{"formula": "InBNP", "sg": "P3m1", "xc": "GGA-PBEsol", "formation energy [eV per atom]": -0.20}
{"formula": "HfTi2C3", "sg": "P-3m1", "xc": "GGA-PBEsol", "elastic constant C33 [GPa]": 481.5, "elastic constant C44 [GPa]": 194.3, "Drude plasma energy (mean over directions) [eV]": 3.595, "Drude plasma energy (in the basal plane) [eV]": 3.517, "Drude plasma energy (along c) [eV]": 3.746, "resistivity times mean free path, ρλ (mean over directions) [10⁻¹⁶ Ω m²]": 24.14}
{"formula": "SnAuPdSb", "sg": "P3m1", "xc": "GGA-PBE", "formation energy [eV per atom]": -0.23}
{"formula": "ordered Cs0.75Rb0.25F", "sg": "Pm-3m", "xc": "GGA-PBE", "energy of mixing from CsF and RbF in the Fm-3m structure [meV/atom]": 10.53}
{"formula": "GaCsI3", "sg": "R-3m", "xc": "r2SCAN+rVV10", "magnetic moment [μB per atom]": 0.00}
{"formula": "Ti2La2BaO7", "sg": "I4/mmm", "case": "double counting: following, kelvin: 600", "xc": "PBEsol+DMFT at 600 K, paramagnetic", "paramagnet's gap by DMFT [eV]": 0.0, "mass enhancement by DMFT": 1.8, "electronic heat capacity coefficient γ by DMFT, per formula unit [mJ/(mol K²)]": 24.3, "paramagnet's largest lasting local moment along one axis by DMFT [μB]": 0.4, "largest instantaneous local moment along one axis by DMFT [μB]": 1.32}
{"formula": "Hf2Ni", "sg": "I4/mcm", "xc": "r²SCAN", "volume [Å³ per atom]": 17.7, "experiment": "volume 17.95 Å³/atom (diffraction)"}
{"formula": "ReZn2KN4", "sg": "P3", "xc": "r²SCAN", "formation energy [eV per atom]": -0.22}
{"formula": "hcp zinc", "sg": "P63/mmc", "case": "+3% biaxial strain parallel to (11-20)", "xc": "GGA-PBEsol", "volume [Å³ per atom]": 15.0, "experiment": "unstrained Zn (P63/mmc): volume 15.21 Å³/atom (diffraction)"}
{"formula": "zinc-blende AlP", "sg": "F-43m", "case": "at 1 GPa", "xc": "GGA-PBE", "hole mass (harmonic mean over directions) [m_e]": 0.354}
{"formula": "AlB2-type YB2", "sg": "P6/mmm", "case": "at 12 GPa", "xc": "GGA-PBE", "density of states within about 0.2 eV of the Fermi level [states/eV per atom]": 0.327, "mean Fermi velocity [10⁵ m/s]": 5.944}
{"formula": "hexagonal lanthanum oxysulfide", "xc": "GGA-PBEsol", "lowest optical phonon at the zone centre (negative if imaginary) [cm⁻¹]": 105.8, "mean lattice thermal conductivity at 300 K [W/(m K)]": 11.59, "lattice thermal conductivity across the c axis at 300 K [W/(m K)]": 12.80, "lattice thermal conductivity along the c axis at 300 K [W/(m K)]": 9.161, "mean lattice thermal conductivity at 300 K with a single isotope of each element [W/(m K)]": 11.61, "experiment": "thermal conductivity 0.05 W/(cm K) (hexagonal, single crystal)"}
{"formula": "NiYCaH5", "sg": "P21/m", "xc": "r²SCAN", "density [g/cm³]": 3.97, "energy above competing phases [meV/atom]": -1, "cohesive energy [eV/atom]": 3.44}
{"formula": "OsTiP", "sg": "P-62m", "xc": "r²SCAN", "share of sunlight that a flat surface absorbs [%]": 46, "plasmonic quality −ε1/ε2 at 450 nm": 0.00, "reflectance at 450 nm [%]": 53, "contrast of the reflectance between polarisations at 450 nm [points]": 10}
{"formula": "Cu4AsTe3", "sg": "Fmm2", "xc": "HSE", "calculated band gap [eV]": 0.00}
{"formula": "K2MnBr6", "sg": "Fm-3m", "xc": "r2SCAN+U", "density [g/cm³]": 3.70, "energy above competing phases [meV/atom]": 50}
{"formula": "zinc(II) selenide", "case": "-1% biaxial strain parallel to (111)", "xc": "LAK", "volume [Å³ per atom]": 23.5, "experiment": "unstrained ZnSe (F-43m): volume 22.76 Å³/atom (diffraction)"}
{"formula": "NbLi3S4", "sg": "I-42m", "xc": "r²SCAN", "electronic permittivity by r2SCAN": 4.26}
{"formula": "AuKTe2", "sg": "C2/m", "xc": "HSEsol", "calculated band gap [eV]": 1.13}
{"formula": "AgCuNa4As2", "sg": "C2/m", "xc": "r²SCAN", "volume [Å³ per atom]": 21.7}
{"formula": "Zn2Be2CaP3", "sg": "R-3m", "xc": "r²SCAN", "formation energy [eV per atom]": -0.45}
{"formula": "Cu2ZrP2", "sg": "P-3m1", "xc": "r²SCAN", "spin polarisation of the current, negative for the minority spin [%]": 0.0, "lowest plasma frequency of any direction [eV]": 2.50, "highest plasma frequency of any direction [eV]": 3.21, "resistivity times mean free path [10⁻¹⁶ Ω m²]": 42.5, "resistivity times mean free path, along the best axis [10⁻¹⁶ Ω m²]": 31.8, "resistivity times mean free path, along the worst axis [10⁻¹⁶ Ω m²]": 51.1}
{"formula": "rubidium tin trichloride", "sg": "P213", "xc": "r²SCAN", "magnetic moment [μB per atom]": 0.00}
{"formula": "GaCr3O8H4", "sg": "R3m", "xc": "r2SCAN+rVV10", "magnetic moment [μB per atom]": 0.00}
{"formula": "RbGa11O17", "sg": "P63/mmc", "xc": "r²SCAN", "calculated least direct gap [eV]": 3.33}
{"formula": "NbRuAl2", "sg": "I-4m2", "xc": "SevenNet-0 (machine-learned potential)", "lowest optical phonon at the zone centre (negative if imaginary) [cm⁻¹]": 86.08}
{"formula": "PdRb2F6", "sg": "Fm-3m", "case": "(001) biaxial strain, ε∥ = -3%, ε⊥ = 0", "xc": "GGA-PBEsol", "static dielectric constant": 5.0}
{"formula": "CoMgH3", "sg": "Pm-3m", "case": "transition: Néel", "xc": "PBE+U linear response, Monte Carlo", "Néel temperature by linear response [K]": 749}
{"formula": "Ba2KGe2Cl", "sg": "Cmmm", "xc": "GGA-PBEsol", "resistivity at 300 K of a square wire 8 nm wide [μΩ cm]": 62.5}
{"formula": "rutile titania", "case": "+0.5% biaxial strain parallel to (001)", "xc": "DFT-LDA", "calculated band gap [eV]": 1.82, "experiment": "unstrained TiO2 (rutile, P42/mnm): band gap 3.0 eV (bulk)"}
{"formula": "Pd2LaSi", "sg": "Pnma", "xc": "r²SCAN", "volume [Å³ per atom]": 19.2}
{"formula": "WNiP2", "sg": "P63/mmc", "xc": "r²SCAN", "volume [Å³ per atom]": 13.4}